First-principles data

In experiments on BeCsF3 (Pnma), the volume is 18.54 Å³/atom (diffraction). Within r²SCAN0, BeCsF$_{3}$ in Cmc2$_{1}$, orthorhombic is found to have a volume of 18.1 Å³/atom.
Ag$_{3}$Br$_{3}$Cs$_{2}$Te in P2$_{1}$, monoclinic was studied in r²SCAN+rVV10, where its volume equals 31.6 Å³/atom.
SbZr$_{3}$ in Pm$\bar{3}$n, cubic was studied in r2SCAN meta-GGA, where its volume equals 22.1 Å³/atom.
Within r2SCAN meta-GGA, BaF$_{7}$GaPb in P$\bar{1}$, triclinic is found to have a volume of 15.3 Å³/atom.
BBeCo in P$\bar{6}$2m, hexagonal was studied in r2SCAN meta-GGA, where its volume equals 7.5 Å³/atom.
HfO$_{8}$TiW$_{2}$ in P2/m, monoclinic was studied in r2SCAN meta-GGA, where its volume equals 11.4 Å³/atom.
As$_{3}$Lu$_{2}$Ni$_{14}$ in R32, rhombohedral was studied in r2SCAN meta-GGA, where its volume equals 12.5 Å³/atom.
NiSi$_{4}$Ti in R$\bar{3}$m, rhombohedral (+1% uniaxial strain along [11-20]) was studied in DFT-LDA, where its volume equals 14.2 Å³/atom.
Al$_{2}$GaN$_{3}$ in I4/mmm, tetragonal (-1.5% biaxial strain in the (100) plane) was studied in DFT (PBEsol), where its volume equals 8.5 Å³/atom.
BeNTi$_{3}$ in Cmcm, orthorhombic was studied in r2SCAN meta-GGA, where its volume equals 12.5 Å³/atom.
NbTaW2 in Cmm2 was studied in DFT (PBEsol), where its volume equals 16.5 Å³/atom.
In the lab, NaMnF4 (P21/c) shows a volume of 12.81 Å³/atom (diffraction). NaMnF4 in P21/c was studied in r²SCAN+rVV10, where its volume equals 12.6 Å³/atom.
Within DFT (PBE), Cl$_{5}$Mo in C2/m, monoclinic is found to have a volume of 33.1 Å³/atom.
As measured, CuTi (P4/nmm) has a volume of 14.22 Å³/atom (diffraction). Within DFT (PBE), γ-CuTi in P4/nmm, tetragonal is found to have a volume of 14.5 Å³/atom.
Within PBE0, BaPb2F6 in P-6 is found to have a volume of 16.4 Å³/atom.
BaNbRbSe$_{4}$ in P2$_{1}$/m, monoclinic was studied in DFT (PBE), where its volume equals 36.4 Å³/atom.